Simulation summary

- In6IrO12 (space group R-3): DFT (r2SCAN) max. atomic-sphere spin moment m_s 1.14 μ_B
- hafnium manganese silicide HfMnSi2 (space group Immm, orthorhombic): DFT (r2SCAN) enthalpy of formation -0.61 eV per atom
- MnP2O7 (space group P-1, triclinic), calculated at 300 K: r2SCAN+U median MFP of heat-carrying phonons 23 nm, κ-weighted median phonon speed 3.6 km/s, κ-weighted median phonon relaxation time 6.8 ps
- NbOBr2 (space group P-1), sheet, 1 layer: DFT (LDA) CBM depth below vacuum 5.04 eV
- strontium iron tantalum oxide Sr2FeTaO6 (space group P2_1/c, monoclinic): DFT (r2SCAN) volume 12.5 A^3/atom; vs experimental value: volume 12.57 Å³/atom (diffraction)
- zirconium cadmium oxide Zr3CdO (space group Cmcm, orthorhombic), (1 3 0) surface plane: DFT (r2SCAN) workfunction 3.70 eV
- bilayer with SnSe on top of WS2: r2SCAN+rVV10 binding energy E_b 20.1 meV/Å², vdW gap width 3.33 Å, interface dipole -0.0630 eV
- In/H-terminated diamond(100) stack: DFT (r2SCAN) γ_int 0.53 J m⁻²
- HfRhBi (space group F-43m): DFT (LDA) lowest ω_opt(Γ) (< 0 if imaginary) 139.9 1/cm
- Mg4Te3O (space group P-43m, cubic): hybrid DFT (HSE06) (remark: without LO-TO splitting) ω_max(Γ) 390 1/cm
- Ba3Sc2O5F2 (space group I4/mmm, tetragonal), calculated at 300 K: DFT (r2SCAN) single-grain lattice thermal conductivity κ_l (a axis, 100 nm grain) 3.6 W/(m·K), κ_L along b in a single 100 nm grain 3.6 W/(m·K), phonon thermal conductivity in the c direction inside one 100 nm grain 1.1 W/(m·K)
- Pd7InBi2Sb2 (space group C2/m): DFT (r2SCAN) ε″ (interband, 0.5 eV) 78, ε″ (interband, 0.75 eV) 51, ε″ (interband, 1 eV) 56, ε″ (interband, 1.25 eV) 50, ε″ (interband, 1.5 eV) 37, ε″ (interband, 2 eV) 20
- Ta6Nb3Mo (space group P21/m): DFT (r2SCAN) elastic tensor component C44 59.7 GPa, elastic tensor component C55 59.8 GPa, elastic tensor component C66 55.1 GPa, elastic tensor component C15 5.8 GPa, elastic tensor component C25 -6.9 GPa, elastic tensor component C35 -0.8 GPa
- intermetallic Sr5InGa5 (space group P-6m2, hexagonal): DFT (r2SCAN) (remark: metallic, and in good metals electrons carry most of the heat) bulk-to-shear modulus ratio 1.79, longitudinal elastic wave velocity (v_l) 3.62 km/s, shear-wave speed c_s 2.05 km/s, Debye velocity 2.28 km/s, Debye characteristic temperature 223 K, lower limit of lattice thermal conductivity 0.47 W/(m·K)
- In5AlAs3Bi3 (space group P3m1, trigonal), uniaxial [11-20] strain of -2%: DFT (r2SCAN) volume 32.0 A^3/atom
- europium actinium sulfide EuAcS2 (space group P4/mmm, tetragonal): r2SCAN+rVV10 ρ × λ (worst axis) 27.3 ×10⁻¹⁶ Ω m²
- CsNaPbCl6 (space group P312): hybrid DFT (HSE06) calculated band gap 3.09 eV
- Y4Rh3Ir (space group P4/mmm): DFT (r2SCAN) per-atom electron population of the occupied Y(4d) states 2.0, Y 4d-band center vs. E_F (occupied states) -2.62 eV, per-atom electron population of the occupied Rh(4d) states 8.4, Rh 4d-band center vs. E_F (occupied states) -2.42 eV, per-atom electron population of the occupied Ir(5d) states 8.1, Ir 5d-band center vs. E_F (occupied states) -2.64 eV
- In0.25Al0.75N/In0.25Al0.375Ga0.375N on ZnO(0001): HSE06 + SOC calculated E_g(first layer) 3.56 eV
- In5N2PAs2(11-20) (space group R3m, rhombohedral), 5.9 Å thick: DFT-PBEsol calculated band gap 0.51 eV
- La2PdSiO6 (space group Pnma, orthorhombic): r2SCAN+rVV10 volume 13.6 A^3/atom
- orthorhombic AlInN2(100) [wurtzite (11-20)]/cubic CsBr(110) interface: r2SCAN+rVV10 work of separation (WoS) 0.443 J m⁻², shortest film–substrate distance 2.89 Å, interface dipole 0.995 eV
- tetragonal InGaP2(100) [zincblende (110)]/tetragonal K2HgO2(001) interface: r2SCAN+rVV10 work of separation (WoS) 0.225 J m⁻², shortest film–substrate distance 3.19 Å, interface dipole 0.895 eV
- Ca2Ir2AlSn3 (space group Cm): DFT (r2SCAN) mean interband ε″ (800–2500 nm) 25